Ionization energy
- tin: 709 kJ/mol
- beryllium: 900 kJ/mol